Simulation summary

gamma′-GaSe (R-3m) by r²SCAN+D3(BJ)-ATM -> volume 24.8 Å³/atom; vs measured: GaSe (P63/mmc): volume 24.24 Å³/atom (diffraction)
CaSi(PO<sub>4</sub>)<sub>2</sub> (C2/m, #12) by r²SCAN -> mean Bader basin volume (Ca) 12.4 Å³, mean Bader basin volume (Si) 2.5 Å³, mean Bader basin volume (P) 2.7 Å³, mean Bader basin volume (O) 13.9 Å³
Ba<sub>2</sub>CaIn<sub>2</sub>O<sub>6</sub> (I4/mmm, #139) by r²SCAN+SOC -> undoped conductivity over relaxation time (900 K) 0.00051 ×10¹⁸ per Ω m s
CuAu-ordered InGaP<sub>2</sub>, interstitial Ga by HSE06 (remark: further charges may be stable) -> transition level above valence band (+3/+2) 0.41 eV, transition level below conduction band (+3/+2) 1.35 eV, transition level above valence band (+2/+1) 0.62 eV, transition level below conduction band (+2/+1) 1.14 eV, transition level above valence band (+1/0) 1.75 eV, transition level below conduction band (+1/0) 0.01 eV
chalcopyrite-type zinc germanium phosphide by r²SCAN -> lattice constant a 5.447 Å, lattice constant c 10.73 Å, density 4.172 g/cm³, mean distance to the nearest neighbour 2.340 Å, shortest distance from Zn to its first shell of neighbours 2.360 Å, longest distance from Zn to its first shell of neighbours 2.360 Å; vs measured: a = 5.465 Å, density 4.175 g/cm³ (chalcopyrite)
BaSrBi<sub>2</sub>O<sub>2</sub>Se<sub>3</sub> (Cm, #8) by SevenNet-l3i5 (machine-learned potential) -> transverse speed of sound in a polycrystal 1.548 km/s, elastic Debye temperature 172.5 K
La<sub>6</sub>Cu<sub>5</sub>Ga (Cmmm, #65) by r²SCAN -> electrons per atom (filled shells, La 5d) 2.3, band centre from the Fermi level (filled shells, La 5d) -1.91 eV, electrons per atom (filled shells, La 4f) 0.2, band centre from the Fermi level (filled shells, La 4f) -1.38 eV, electrons per atom (filled shells, Cu 3d) 9.7, band centre from the Fermi level (filled shells, Cu 3d) -3.03 eV
YPt<sub>5</sub>Al<sub>2</sub> (I4/mmm, #139) by r²SCAN (remark: metallic, and in good metals electrons carry most of the heat) -> electronic thermal conductivity by Wiedemann Franz at 300 K 71 W/(m K), bulk over shear modulus 2.57, longitudinal sound speed 4.43 km/s, transverse sound speed 2.24 km/s, mean sound speed 2.52 km/s, Debye temperature 299 K, minimum lattice thermal conductivity 0.79 W/(m K)
GaIBr (C2/m, #12) by LDA -> theoretical band gap 1.64 eV
In<sub>0.0625</sub>Al<sub>0.9375</sub>Sb/In<sub>0.5</sub>Ga<sub>0.5</sub>As<sub>0.4375</sub>Sb<sub>0.5625</sub> heterojunction, strained to GaSb (001) by HSE06+SOC -> electron barrier from the first layer into the second -0.928 eV, hole barrier from the first layer into the second -0.170 eV, theoretical first layer's gap 1.402 eV, theoretical second layer's gap 0.305 eV
m = 4 monophosphate tungsten bronze W<sub>2</sub>O<sub>4</sub>(PO<sub>4</sub>) by r²SCAN+U -> spin polarisation of current 100 %
C<sub>11</sub>H<sub>15</sub>CuN<sub>3</sub>O<sub>5</sub> (P-1, #2) by r²SCAN+rVV10 -> other spins edge below the valence band top 0.00 eV, other spins edge above the conduction band bottom 0.76 eV
AlScGe<sub>2</sub>O<sub>7</sub> (C2, #5) by HSE06+BSE -> refractive index at 589 nm with excitons 1.974
AgAu<sub>5</sub>Zn (P4/mmm, #123) by r²SCAN -> unscreened plasma energy of free electrons 7.37 eV, least unscreened plasma energy over polarisations 7.09 eV, plasmonic quality −ε1/ε2 at 633 nm 4.1, sunlight absorbed by an opaque piece 17 %, daylight through a 10 nm film 51 %, width of hyperbolic range 0.00 eV
SrZn<sub>11</sub> (I4<sub>1</sub>/amd, #141), Ag dopant on a Zn site (site 3 of 3), on 1 of 22 sublattice sites by r²SCAN+D4+SOC (remark: doubtful: it includes the strain energy of another functional's geometry) -> substitution energy 0.10 eV
Ti<sub>6</sub>Co<sub>5</sub>Zn (Immm, #71) by r²SCAN -> energy of formation -0.35 eV/atom